Computed values

N7PaSi4 (No. 216) by DFT (r2SCAN) → theoretical direct band gap 2.57 eV
SrAg6Si2 (P4/mmm) by DFT (PBEsol) → volume per atom 18.3 Å³ per atom
Cu3PSe4 (No. 31) by DFT (r2SCAN) → theoretical VBM–CBM gap 0.34 eV; vs experiment: band gap 1.35 eV (optical band gap)
FeTe (No. 67) by r²SCAN+rVV10 → in-plane electron mass 1.2 mₑ, DOS effective mass m_d* of the conduction band 2.1 mₑ, N_C (300 K) 7.4e+19 per cm³, gap to the next-higher conduction band in the same spin channel 0.05 eV, effective mass of holes 1.3 mₑ, effective hole mass in the layer plane 0.91 mₑ
Cu2In3La3Pd (No. 189) by DFT (r2SCAN) → zz component of the La electric-field-gradient tensor in its principal axis system 6.02 ×10²¹ V/m², La-site field-gradient asymmetry parameter 0.20, magnitude of the La quadrupole coupling constant 30.0 MHz, highest La NQR frequency 6.40 MHz, zz component of the Pd electric-field-gradient tensor in its principal axis system 2.07 ×10²¹ V/m², Pd-site field-gradient asymmetry parameter 0.00
O13V6 (No. 12) by r²SCAN, for the best-conducting or the mean polarisation (remark: above a zero of ε1 at 0.75 eV that is too damped to count) → energy ħω_pl of the lowest plasma resonance (highest-conductivity or mean polarisation) 10.10 eV
IrRh6Ti (No. 225) by DFT (r2SCAN) → density of states at the Fermi level 0.73 per eV per atom
amorphous Si27.5Na11.8O60.8 by r²SCAN+rVV10 (remark: a learned potential made the glass) → density ρ 2.322 g/cm³, Young's modulus of elasticity 53.502 GPa, mean number of nearest neighbours around a cation 4.267, mean bond distance 1.891 angstrom, per-atom formation energy -2.835 eV per atom
Ca3IrO6 (No. 148), neutral Ca vacancy, Ca-rich by DFT (r2SCAN) → E_f 8.70 eV
As2In5NP2 (No. 160), -2.4% (0001) biaxial strain, out-of-plane dimension fixed by r²SCAN50 → theoretical minimum vertical band gap 1.427 eV, strain energy per atom 17.37 meV/atom, ⟨σ_∥⟩ (tension positive) -5.160 GPa
Sm2CoScO6 (P21/c), Mg on Sm's site, in the growth that favours it most by r²SCAN with HSE06 band edges (remark: further charges may be stable) → defect formation energy at the valence band maximum (q = +1) 2.96 eV, defect formation energy at the valence band maximum (q = 0) 2.58 eV, defect formation energy at the valence band maximum (q = -1) 3.26 eV
Pd9Sb2V (No. 123) by r²SCAN + spin-orbit coupling → magnetic anisotropy energy density 0.53 MJ/m³, anisotropy energy E_ani 0.62 meV per magnetic atom
Ba2InS5Ti (No. 36) by r²SCAN+rVV10 → energy above the ground-state hull 50 meV/atom, atomization energy per atom 4.82 eV per atom, density ρ 4.41 g/cm³
amorphous In32.3Zn9.6O58.1 by r²SCAN+rVV10 (remark: a learned potential made the glass) → density ρ 6.667 g/cm³, Young's modulus of elasticity 107.893 GPa, mean number of nearest neighbours around a cation 5.261, mean bond distance 2.131 angstrom, per-atom formation energy -1.734 eV per atom
H3S2 (P1) by r²SCAN+rVV10 → formation energy -0.13 eV per atom
As3Ga5S3 (No. 25), O-for-As substitution, 1c site (0.5, 0, 0.26) by hybrid DFT (HSE06) → charge-state transition level (-1/+1) referenced to the VBM 1.04 eV, charge-state transition level (-1/+1) under the CBM 0.67 eV
C2Sr-II (No. 15) by hybrid DFT (HSE06) → volume per atom 19.3 Å³ per atom; vs experiment: volume 19.25 Å³/atom (diffraction)
B4Ca2Ir3Rh3 (No. 10) by DFT (r2SCAN) → shear modulus 125 GPa, Young's modulus of elasticity 317 GPa, Poisson's coefficient ν 0.26, density ρ 10.6 g/cm³, incompressibility K 224 GPa, universal anisotropic index 0.10
CaB4O7 (Pmn21), B vacancy, site 4b at 0.25 0.82 0.02 by r²SCAN with HSE06 band edges (remark: further charges may be stable) → emission FWHM at 300 K for electron capture in charge state -2 0.91 eV
PS5Sc7 (No. 63) by DFT (r2SCAN) → PDOS(E_F) of scandium 3d orbitals per eV per atom of Sc 0.74, PDOS(E_F) of phosphorus 3p orbitals per eV per atom of P 0.038, PDOS(E_F) of sulfur 3p orbitals per eV per atom of S 0.050
Nb2V3Al (R-3m), +2.4% biaxial strain in the (11-20) plane by hybrid DFT (HSE06) → theoretical VBM–CBM gap 0.00 eV
CaGe (No. 63) by DFT (r2SCAN) → shear modulus 37.7 GPa, Young's modulus of elasticity 91.0 GPa, Poisson's coefficient ν 0.21, density ρ 3.80 g/cm³, incompressibility K 51.6 GPa, universal anisotropic index 0.12
cubic ZnSe(110) on orthorhombic perovskite BaTiO3(010) by r²SCAN+rVV10 → work of interfacial separation 1.04 J/m², minimum distance across the interface d_min 2.01 angstrom, interface dipole Δ 1.83 eV
CrS2Tl (No. 160) by DFT (r2SCAN) → magnetic polarization J 0.42 T; vs experiment: CrS2Tl (phase not stated): saturation moment per atom 0.497 μB (powder, 3 K)
Ca4O3 (Pmmn) by DFT (r2SCAN) → density ρ 2.86 g/cm³, decomposition energy ΔE_d (compound minus competing phases) 44 meV/atom, atomization energy per atom 5.12 eV per atom, DOS at the Fermi level 0.13 per eV per atom
K2O6Pt2Zn (No. 12) by DFT (r2SCAN) → theoretical direct band gap 2.47 eV, theoretical E_g^SOC 2.30 eV
AlGa2BSb3As (Pm) by DFT (r2SCAN) → density ρ 5.227 g/cm³, average nearest-neighbor distance 2.393 angstrom, lattice parameter a 6.735 angstrom, lattice parameter b 4.069 angstrom, unit-cell parameter c 7.158 angstrom, angle β between the conventional lattice vectors a and c 90.10 °
zincblende BeS, -1% uniaxial strain parallel to [110] by DFT (r2SCAN) → volume per atom 14.4 Å³ per atom
BaIrP (No. 198), hole carriers by HSE06 + spin-orbit coupling → absolute Seebeck coefficient S(T = 600 K) at doping level N = 1e+18 cm⁻³ 9 uV/K, absolute Seebeck coefficient S(T = 600 K) at doping level N = 1e+19 cm⁻³ 9 uV/K, absolute Seebeck coefficient S(T = 600 K) at doping level N = 1e+20 cm⁻³ 9 uV/K, absolute Seebeck coefficient S(T = 600 K) at doping level N = 1e+21 cm⁻³ 10 uV/K
AsAuC (No. 10) by r²SCAN+rVV10 → volume per atom 16.4 Å³ per atom
SrInSnBi (Pmmm) by r²SCAN+rVV10 → theoretical E_g^SOC 0.00 eV
LiBe2BO4 (I-4) by DFT (r2SCAN) → shear modulus 140 GPa, Young's modulus of elasticity 344 GPa